Calculated properties

Formula, Space group, System, lab value, Theory, Result
KRb3SeSO6, "P3m1, trigonal", -, -, PBEsol, mean atomic volume 20.0 Å3/atom
La2AgGa, P4/mmm, -, -, r²SCAN, calculated band gap 0.00 eV
Al2Ga2P3As, "P3m1, trigonal", -, -, HSE06, calculated band gap 2.12 eV
Sn2S3Te, P3m1, +3% uniaxial strain along [1-100], -, PBEsol+D3(BJ), calculated band gap 0.00 eV
Ni2RhCu, "P4/mmm, tetragonal", -, -, r²SCAN, DOS(E_F) 0.62 per eV per atom
CaTiNbIr2, "I-4m2, tetragonal", -, -, r²SCAN, ρλ product along the least favorable axis 19.5 ×10⁻¹⁶ Ω m²
BaZn2Ge2, "I4/mmm, tetragonal", -, -, r²SCAN, calculated band gap 0.00 eV
TlAgTeF6, "P3, trigonal", -, -, r2SCAN shifted to the HSE06 gap, refractive index perpendicular to the c axis at 589 nm 1.77; refractive index at 589 nm for light polarized along c 1.69
SrCa2PdO5, "Immm, orthorhombic", -, -, r²SCAN, electron m* (∥ a) 0.12 mₑ; electron effective mass m_e* along the c direction 1.6 mₑ; electron effective mass along b 1.7 mₑ
Ti3Ir2Si3, Cmcm, 193Ir Mössbauer spectrum, -, r²SCAN, "δ_IS (Ir, rel. to Ir metal) 0.51 mm/s"
zircon-type ScVO4, "I41/amd, tetragonal", -, volume = 11.72 Å³/atom (diffraction), r²SCAN, mean atomic volume 11.8 Å3/atom
Sr6SeS5, C2/m, "Se on S's site, site 4g at 0 0.33 0, in the growth that favours it most", -, r2SCAN+rVV10 with HSE06 band edges, defect formation energy with E_F halfway between the VBM and CBM 0.03 eV
Nb3Pd2Al3, "P-62m, hexagonal", -, -, r²SCAN, D(E) averaged from about 0.4 eV below to about 0.4 eV above E_F 0.554 states/eV per atom
C7H6Cl2N2S, "P-1, triclinic", -, -, r2SCAN+rVV10, electron effective mass m* 4.30 mₑ
Zn4MnSe4S, Imm2, -, -, r²SCAN, largest spin magnetic moment in an atom-centered sphere 4.19 μ_B
V5Te4, "C2/m, monoclinic", -, -, r²SCAN, cohesive energy 4.14 eV atom⁻¹; calculated density 6.29 g/cm3; formation energy with SOC -0.529 eV atom⁻¹